First-principles data

r2SCAN gives PbBi6O12 in P-1 a mass density of 9.04 g/cc, a decomposition energy ΔEd (compound minus competing phases) of 72 meV atom⁻¹ and a cohesion energy of 3.78 eV atom⁻¹.

r2SCAN+rVV10 predicts that TaHfNbOx glass (Ta:Hf:Nb = 70:22:8) (remark: a learned potential made the glass) has a ρ of 7.512 g/cc, a Young's modulus (Y) of 92.363 GPa, a mean cationic coordination number ⟨CN⟩ of 5.689, an average bond length of 1.990 Å and a formation energy E_f of -3.137 eV atom⁻¹.

PBEsol predicts that triclinic AgCuBaGeS3Se in P1, no. 1 has a mass density of 4.997 g/cc, an average nearest-neighbour interatomic distance of 2.381 Å, a unit cell dimension a of 6.131 Å, a unit-cell edge length b of 6.224 Å, a lattice parameter c of 6.300 Å and an average Ba-site bond length (8 nearest neighbors) of 3.260 Å.

r2SCAN gives monoclinic Sn3Se3S in P21/m, no. 11 a mass density of 4.86 g/cc, a decomposition energy ΔEd (compound minus competing phases) of 30 meV atom⁻¹ and a cohesion energy of 3.33 eV atom⁻¹.

a learned potential predicts that SiAlLaOx glass (Si:Al:La = 47:30:23) has a ρ of 3.438 g/cc, an atomic number density ρ0 of 69.894 atoms/nm³ and a mean cationic coordination number of 4.760.

r2SCAN predicts that tetragonal Al4PSb3 in I-42m, no. 121 has a mass density of 3.887 g/cc, an average nearest-neighbour interatomic distance of 2.506 Å, a unit cell dimension a of 6.000 Å, a lattice parameter c of 11.97 Å and an average P-site bond length (4 nearest neighbors) of 2.412 Å.

r2SCAN predicts that hexagonal Sc3YB8 in P6/mmm, no. 191 has a mass density of 4.07 g/cc, a decomposition energy ΔEd (compound minus competing phases) of 11 meV atom⁻¹, a cohesion energy of 6.29 eV atom⁻¹ and a density of states at the Fermi level of 0.28 per eV per atom.

r2SCAN gives hexagonal ZnGdGe in P63/mmc, no. 194 a mass density of 7.94 g/cc, a decomposition energy ΔEd (compound minus competing phases) of -68 meV atom⁻¹, a cohesion energy of 3.87 eV atom⁻¹ and a density of states at the Fermi level of 0.18 per eV per atom.

r2SCAN predicts that Ca2HfTiSb4 in P2/m (1 + 1 superlattice) has a mass density of 6.044 g/cc, an average nearest-neighbour interatomic distance of 2.936 Å, a unit cell dimension a of 7.213 Å, a unit-cell edge length b of 4.153 Å, a lattice parameter c of 7.661 Å and a cell angle beta (conventional cell) of 108.2 deg.

r2SCAN predicts that β-zinc diphosphate in C2/m, no. 12 (remark: elastically unstable) has a mass density of 4.28 g/cc. Experimentally, Zn2P2O7 (α, C2/c) has a density of 4.1 g/cm³ (directly measured density).

r2SCAN predicts that orthorhombic Al3Sr3Si2 in Cmcm, no. 63 has a mass density of 3.10 g/cc, a decomposition energy ΔEd (compound minus competing phases) of 45 meV atom⁻¹, a cohesion energy of 3.59 eV atom⁻¹ and a density of states at the Fermi level of 0.35 per eV per atom.

r2SCAN+U+rVV10 predicts that trigonal SnHfCo2O6 in P-3m1, no. 164 has a mass density of 7.25 g/cc, a decomposition energy ΔEd (compound minus competing phases) of 220 meV atom⁻¹ and a density of states at the Fermi level of 0.25 per eV per atom.

r2SCAN+D3(BJ) predicts that rhombohedral carbon dioxide in R-3c, no. 167 has a mass density of 1.750 g/cc and an average nearest-neighbour interatomic distance of 1.160 Å. In experiments on CO2 (dry ice, Pa-3), the density is 1560 kg/m³.

r2SCAN predicts that KTiCd5 in P-1 has a mass density of 6.14 g/cc, a decomposition energy ΔEd (compound minus competing phases) of 46 meV atom⁻¹, a cohesion energy of 1.62 eV atom⁻¹ and a density of states at the Fermi level of 0.50 per eV per atom.

r2SCAN gives trigonal CaSr2O3 in P-3m1, no. 164 a mass density of 4.55 g/cc, a decomposition energy ΔEd (compound minus competing phases) of 25 meV atom⁻¹ and a cohesion energy of 5.40 eV atom⁻¹.

r2SCAN predicts that triclinic Re2Mo10ThPbSe4S12 in P-1, no. 2 has a mass density of 7.12 g/cc, a decomposition energy ΔEd (compound minus competing phases) of 30 meV atom⁻¹ and a cohesion energy of 5.07 eV atom⁻¹.

r2SCAN predicts that WMoO4 in P-1 has a mass density of 8.59 g/cc, a decomposition energy ΔEd (compound minus competing phases) of -13 meV atom⁻¹, a cohesion energy of 6.28 eV atom⁻¹ and a density of states at the Fermi level of 0.18 per eV per atom.

HSE06 gives cubic RuScBa2O6 in Fm-3m, no. 225 (remark: not the ground state) a mass density of 6.415 g/cc, an average nearest-neighbour interatomic distance of 2.151 Å, a unit cell dimension a of 8.118 Å and an average Ba-site bond length (12 nearest neighbors) of 2.871 Å. Measurements on it find a = 8.121 Å (powder, combined neutron and synchrotron X-ray Rietveld refinement).

r2SCAN predicts that ThGeO4 in I41/amd has a mass density of 7.07 g/cc, a decomposition energy ΔEd (compound minus competing phases) of -4 meV atom⁻¹ and a cohesion energy of 6.51 eV atom⁻¹. When ThGeO4 (I41/amd) is measured, the density is 7.08 g/cm³ (zircon (β), directly measured density).

r2SCAN+rVV10 gives Pb2SnGeTe4 in Cm a mass density of 7.27 g/cc, a decomposition energy ΔEd (compound minus competing phases) of 27 meV atom⁻¹ and a cohesion energy of 3.27 eV atom⁻¹.

r2SCAN+rVV10 predicts that silicon yttrium oxide glass (Y/(Si+Y) = 0.13) (remark: a learned potential made the glass) has a ρ of 2.601 g/cc, a Young's modulus (Y) of 63.561 GPa, a mean cationic coordination number ⟨CN⟩ of 4.200, an average bond length of 1.731 Å and a formation energy E_f of -3.049 eV atom⁻¹.

r2SCAN predicts that tetragonal AlTaNi2 in P4/mmm, no. 123 has a mass density of 10.51 g/cc, an average nearest-neighbour interatomic distance of 2.514 Å, a unit cell dimension a of 2.796 Å, a lattice parameter c of 6.579 Å and an average Ni-site bond length (14 nearest neighbors) of 2.741 Å.

HSE06 gives tetragonal Zn3Ni4Mg2Sc3Li2Sb7 in I-4m2, no. 119 a mass density of 5.99 g/cc and a decomposition energy ΔEd (compound minus competing phases) of 23 meV atom⁻¹.

r2SCAN+rVV10 gives triclinic NbS4 in P-1, no. 2 (ISPIN = 1) a mass density of 3.08 g/cc, a cohesion energy of 4.53 eV atom⁻¹ and a density of states at the Fermi level of 0.445 per eV per atom. In the lab, NbS4 (amorphous) shows a density of 3.38 g/cm³ (mechanochemically prepared powder, gas pycnometry).